LuCoPO [P4/nmm], -1.5% biaxial strain in the (001) plane by GGA-PBEsol -> lowest Γ-point phonon frequency excluding acoustic modes (imaginary reported as negative) 75.56 cm-1
K2MgHfTe4 [I-42m] by GGA-PBEsol -> elastic-constant Debye temperature TD 150.7 K
La3CoBi [Pnma] by r2SCAN+rVV10 -> occupation n_5d per La atom 2.2, lanthanum 5d band centre (filled states only, Fermi level at zero) -1.70 eV, occupation n_4f per La atom 0.2, lanthanum 4f band centre (filled states only, Fermi level at zero) -1.47 eV, occupation n_3d per Co atom 7.9, cobalt 3d band centre (filled states only, Fermi level at zero) -1.73 eV
KLiP2O6 [P21/c] by r²SCAN -> distance to the convex hull 9 meV per atom, cohesive energy per atom 5.08 eV atom⁻¹, crystal density 2.44 g/cm3
Y3PtN [Cmcm] by r²SCAN -> cohesive energy including spin-orbit coupling 5.72 eV atom⁻¹
Hf2CS MAX phase by r²SCAN -> optical absorption per unit volume of a small spherical particle in water between 400 and 700 nm 22 μm²/μm³, optical absorption per unit volume of a small spherical particle in water between 700 and 1350 nm 5.3 μm²/μm³
RhPd5Al6 [Cmmm] by r²SCAN -> Rh 4d PDOS at EF (states/eV/Rh atom) 0.65, Pd 4d PDOS at EF (states/eV/Pd atom) 0.23, Al 3p PDOS at EF (states/eV/Al atom) 0.30
Ba2Sr2In3 [R-3m] by r²SCAN -> net magnetization 0.040 T, electron spin polarisation at εF -85 %
Mg2ZnO3 [Cc] by r²SCAN (remark: signs depend on the cell's orientation) -> 23 component of the linear electro-optic tensor r 0.96 pm/V, 42 component of the linear electro-optic tensor r 0.90 pm/V, 31 component of the linear electro-optic tensor r 0.05 pm/V, 53 component of the linear electro-optic tensor r -0.01 pm/V
AgCuAl2 [I-4m2] by r²SCAN -> lowest Γ-point phonon frequency excluding acoustic modes (imaginary reported as negative) 117.6 cm-1, phonon-induced electrical resistivity parallel to the basal plane at 300 K 8.248 μΩ·cm, ρph(300 K) along c 10.23 μΩ·cm, λep 0.442, electron mean free path λ (300 K) 10.39 nm
C15H14BrNO [P-1] by r2SCAN+SOC -> SOC-induced valence-band spin splitting 0.00 meV, linear spin-splitting coefficient for holes 0.00 eV Å, spin splitting ΔCB 0.00 meV, conduction-band spin-splitting coefficient α 0.00 eV Å
AlHf2NbO8 [I-4m2] by r²SCAN -> calculated VBM–CBM gap 2.92 eV
Cu3(AsO4)2 (copper(II) arsenate) [P-1] by r²SCAN -> conduction-band effective mass 3.60 m0
NaCeSe2 [R-3m] by r2SCAN+rVV10 -> highest lattice vibrational frequency 214 cm-1, highest zone-center longitudinal optical phonon frequency 214 cm-1, ⟨ωph⟩ 125 cm-1, Debye temperature from the mean phonon frequency 240 K, largest phonon band gap 0 cm-1, phonon zero-point energy EZP 23.2 meV per atom
MnIr7 [Fm-3m] by r²SCAN -> reflectance at 450 nm 70 %, reflectance at 550 nm 70 %, reflectance at 633 nm 74 %, reflectance at 650 nm 74 %
AlGa3SnAs2Se [Cm] by GGA-PBEsol (remark: doubtful) -> directionally averaged hole effective mass (harmonic mean) 0.224 m0
Pt5ZnGe [P4/mmm] by r²SCAN -> ρλ figure of merit along the worst transport axis 11.9 ×10⁻¹⁶ Ω m²
SrLaMnWO6 [I-4] by r2SCAN+U -> cell volume per atom 13.2 Å³/atom
In2Si2O7 (indium disilicate) [Fd-3m], (001) in-plane biaxial strain of -1% by MACE-MPA-0+D3(BJ) (machine-learned potential) -> cell volume per atom 9.6 Å³/atom [measured: unstrained In2Si2O7 (C2/m): volume = 11.89 Å³/atom (300 K, diffraction)]
Hf2ReS5Te [Cm] by TM (remark: doubtful: the average over energy may be far from the value at the Fermi level itself, and can even change the other way) -> DOS within ~0.2 eV of EF 0.412 states/eV per atom
Ti2ZrVGe2 [P-4m2] by TM -> calculated VBM–CBM gap 0.00 eV
ScZr2TiO [P4/mmm] by r²SCAN (remark: metallic, and in good metals electrons carry most of the heat) -> Pugh's ductility index (B/G) 1.70, compressional wave velocity 6.31 km s⁻¹, transverse wave speed cT 3.62 km s⁻¹, mean sound velocity vm 4.02 km s⁻¹, Debye characteristic temperature 459 K, κL,min 1.1 W m⁻¹ K⁻¹
ferroelectric lithium tantalate by r²SCAN -> direction-averaged coefficient of linear thermal expansion (CLTE) at 300 K 11.3 ppm/K, average linear CTE (300–1000 K) 13.4 ppm/K, direction-averaged linear thermal expansivity at 300 K from a full quasi-harmonic calculation 12.1 ppm/K, thermodynamic Gruneisen parameter (300 K) 1.45, thermal pressure coefficient γV at 300 K 4.3 MPa/K, relative volume increase due to zero-point motion 1.07 % of volume [measured: linear thermal expansion coefficient = 16.1 10⁻⁶/K (single crystal, along a, 273 to 383 K)]
GaNbO4 [I41md] by r²SCAN -> lowest Γ-point phonon frequency excluding acoustic modes (imaginary reported as negative) 44.43 cm-1, average κL at 300 K 3.574 W m⁻¹ K⁻¹, lattice contribution to the thermal conductivity normal to the c axis at 300 K 3.728 W m⁻¹ K⁻¹, c-axis κ_lat at 300 K 3.265 W m⁻¹ K⁻¹, mean κ_lat of the monoisotopic crystal at T = 300 K 3.576 W m⁻¹ K⁻¹
La2OTe2 [Ibam], on the lattice of La2OSe2 by GGA-PBEsol -> calculated VBM–CBM gap 0.00 eV
Sc2Pd4Al3 [Cmce] by r²SCAN -> occupation n_3d per Sc atom 1.6, scandium 3d band centre (filled states only, Fermi level at zero) -2.15 eV, occupation n_4d per Pd atom 9.3, palladium 4d band centre (filled states only, Fermi level at zero) -3.87 eV, occupation n_3p per Al atom 2.3, aluminum 3p band centre (filled states only, Fermi level at zero) -3.32 eV
Al4P3Sb [Amm2] by LC-ωPBE -> cell volume per atom 21.9 Å³/atom
CsAlVF6 [Imma] by r2SCAN+U -> magnetic moment per atom 0.33 μB/atom
C12H7BrN2O2S [P-1] by r2SCAN+rVV10 -> distance to the convex hull 292 meV per atom, cohesive energy per atom 5.25 eV atom⁻¹, crystal density 1.91 g/cm3
Na3AlAs2 [Ibam] by r2SCAN+SOC -> intrinsic σ/τ along the a axis at 900 K 0.0010 ×10¹⁸ per Ω m s, intrinsic b-axis conductivity normalised by the relaxation time τ at 900 K 0.00073 ×10¹⁸ per Ω m s, intrinsic σ/τ along c at 900 K 0.0015 ×10¹⁸ per Ω m s
rhodium(III) oxide(II), rhodium-site vacancy, defect formation energy minimized over growth conditions by r2SCAN with HSE06 band edges -> formation energy E_f of the defect with charge -3 for a Fermi level at the top of the valence band 6.51 eV
Li2S2 (lithium disulfide) [P42/mnm] by r²SCAN -> mn* parallel to the (001) plane 0.55 m0, effective electron mass in the c direction 0.73 m0